At the r2SCAN level, O8 P2 Sr1 Ta1 in C2/m, monoclinic (-1% biaxial strain in the (001) plane) shows an average volume per atom of 13.5 Å³/atom.
According to r2SCAN, Cs1 F6 Pb1 Tl1 in P312, trigonal has an average volume per atom of 23.5 Å³/atom.
According to HSE06, K2ZnO2 in I4/mmm has an average volume per atom of 20.7 Å³/atom.
Experiment gives SrZrO3 (Pnma) a volume of 13.79 Å³/atom (diffraction). According to vdW-DF2, orthorhombic SrZrO3 in Pnma, orthorhombic has an average volume per atom of 14.7 Å³/atom.
According to r2SCAN, Ag1 Si1 Sr2 in P2_1/m, monoclinic has an average volume per atom of 30.2 Å³/atom.
According to HSE06, Rb2MoO2S2 in C2/c has an average volume per atom of 27.0 Å³/atom.
According to r2SCAN, La3 N6 Np1 Y2 in C2/m, monoclinic has an average volume per atom of 16.5 Å³/atom.
According to r2SCAN, Cu2 Sm1 Sn2 in P4/nmm, tetragonal has an average volume per atom of 20.6 Å³/atom.
At the r2SCAN level, Ba3 S6 Ti2 in I4/mmm, tetragonal (remark: doubtful) shows an average volume per atom of 25.8 Å³/atom.
At the r2SCAN level, Y6AgIn5 in Cmmm shows an average volume per atom of 26.2 Å³/atom.
At the PBEsol level, Ag2 In1 La1 O4 in P-3m1, trigonal shows an average volume per atom of 17.0 Å³/atom.
As measured, NiAl (Pm-3m) has a volume of 11.96 Å³/atom (diffraction). At the r2SCAN level, CsCl-type NiAl shows an average volume per atom of 11.7 Å³/atom.
According to r²SCAN+D3(BJ), La1 Pd4 Zn1 in F-43m, cubic has an average volume per atom of 17.8 Å³/atom.
At the PBEsol level, rock-salt BaO (+1.2% biaxial strain in the (001) plane) shows an average volume per atom of 21.0 Å³/atom.
In the lab, As2 Ba1 Zn2 (Pnma) shows a volume of 23.19 Å³/atom (diffraction). According to r2SCAN, As2 Ba1 Zn2 in P-3m1, trigonal has an average volume per atom of 24.1 Å³/atom.
According to r2SCAN, Al4 Co2 Mn1 in R-3m, rhombohedral has an average volume per atom of 13.2 Å³/atom.
At the r²SCAN+rVV10 level, Hg1 S3 Zn2 in Cc, monoclinic shows an average volume per atom of 21.2 Å³/atom.
At the PBEsol level, Al2 Se3 Te1 Tl2 in P3m1, trigonal shows an average volume per atom of 24.4 Å³/atom.
At the r²SCAN+D4 level, Se1 Si1 in Pnma, orthorhombic shows an average volume per atom of 21.9 Å³/atom.
At the r²SCAN+rVV10 level, Cl6 H1 Pd1 Rb1 in P-1, triclinic shows an average volume per atom of 25.1 Å³/atom.
According to r2SCAN, Cs4RuO5 in C2 has an average volume per atom of 23.5 Å³/atom.
According to MACE-MPA-0 (machine-learned potential), Co4 Re1 Y1 in F-43m, cubic has an average volume per atom of 13.8 Å³/atom.
According to r²SCAN+rVV10, Mo1 Se4 Sn1 in C2/m, monoclinic has an average volume per atom of 24.6 Å³/atom.
According to r²SCAN+SOC, Cu1 Rh2 Ru1 Ti8 in I4/mmm, tetragonal has an average volume per atom of 15.2 Å³/atom.